The electron affinity is 0.18 eV for hafnium, 0.80 eV for arsenic, 3.40 eV for fluorine, 0.30 eV for gallium, 0.61 eV for thorium and 1.97 eV for tellurium.